Simulation summary

r²SCAN run on Fe2Co3Ge (P-3m1) (remark: without LO-TO splitting) finished: maximum zone-center phonon frequency (no LO-TO splitting) = 269 cm⁻¹
PET-OMATPES (a learned potential that was trained on r²SCAN), at its own relaxed structure and not DFT's run on C14 zirconium dialuminide (No. 194) finished: formation energy = -0.60 eV per atom; vs experimental value: formation enthalpy = -162 kJ/mol (Knudsen effusion)
GGA-PBEsol run on Cu2GaMnSe4 (Aem2) (remark: not the ground state) finished: average DOS within approximately ±0.4 eV of the Fermi level = 0.371 states/eV per atom, spin polarization near EF = 51.80 %, highest spin magnetic moment among all atomic sites = 3.914 μ_B, relative energy E_rel (reference: I-42m ordering) = 8.592 meV atom⁻¹
r²SCAN+rVV10 run on I41md TaAs(001) on I4/mcm Mo5Si3(100) finished: shortest interfacial contact distance = 2.55 Å, work function difference (TaAs minus Mo5Si3) = 0.152 eV
r²SCAN run on Na1 Ni2 Si2 (No. 139), (103) surface plane, non-spin-polarized finished: E_vac − EF = 4.03 eV
r²SCAN run on Al1 Ga1 Mn2 Ni4 (No. 123), (100) surface plane, MnNi2Ga-terminated, with MnNi2Al beneath and, on the other side, MnNi2Al-terminated, with MnNi2Ga beneath finished: averaged surface energy E_surf = 1.97 J/m2, average of the principal surface stresses (mean of both faces, tension positive) = 2.9 N/m
r²SCAN run on Ga2 H1 Ti6 (No. 225) finished: crystallographic density Dx = 5.46 g cm⁻³, energy above the lowest-energy combination of other phases = -2 meV atom⁻¹, cohesive energy Ec = 4.41 eV per atom, density of states at the Fermi level = 0.53 per eV per atom
r²SCAN run on Ca2 La1 Pd1 Pt2 Sn3 (No. 38) finished: formation energy = -0.97 eV per atom
SevenNet-l3i5 (machine-learned potential) run on magnesium telluromolybdate (No. 149) finished: min. optical phonon freq. at Γ (imag. as negative) = 95.00 cm⁻¹
HSE run on Ca1 Hf1 O7 Si2 (No. 5) finished: theoretical lowest direct band-gap energy E_dir = 6.952 eV
r²SCAN+rVV10 run on I3 O2 W2 (No. 12), non-spin-polarized finished: formation energy = -0.88 eV per atom
r²SCAN+U run on Co1 F1 O4 S1 (No. 2), T = 300 K finished: median phonon MFP for thermal transport = 12 nm, median vg of heat-carrying phonons = 2.8 km s⁻¹, median heat-carrier lifetime = 3.8 ps
HSE run on pyrochlore neodymium stannate (remark: 4f levels left out) finished: theoretical smallest valence-to-conduction band separation at the same k-point = 4.45 eV, bandgap calculated with spin–orbit coupling (SOC) = 4.44 eV, theoretical lowest direct energy gap with spin–orbit effects = 4.44 eV; vs experimental value: band gap = 3.5 eV (pyrochlore)
MGGAC run on Co1 Cu1 Ru2 W4 (No. 38), +2% uniaxial strain parallel to [001] finished: average DOS within approximately ±0.2 eV of the Fermi level = 0.624 states/eV per atom
HSE run on Ca3 Mg1 N6 Pa2 (No. 12) finished: theoretical smallest valence-to-conduction band separation at the same k-point = 2.40 eV, bandgap calculated with spin–orbit coupling (SOC) = 2.18 eV, theoretical lowest direct energy gap with spin–orbit effects = 2.30 eV
DD-RSH-CAM run on HgGa4Sb4Te (R3m), Sb vacancy, site 3a at 0 0 0.05 (remark: further charges may be stable) finished: (+1/0) charge transition level above the VBM = 0.12 eV, (+1/0) charge transition level below the CBM = 0.57 eV, (0/−1) charge transition level above the VBM = 0.33 eV, (0/−1) charge transition level below the CBM = 0.36 eV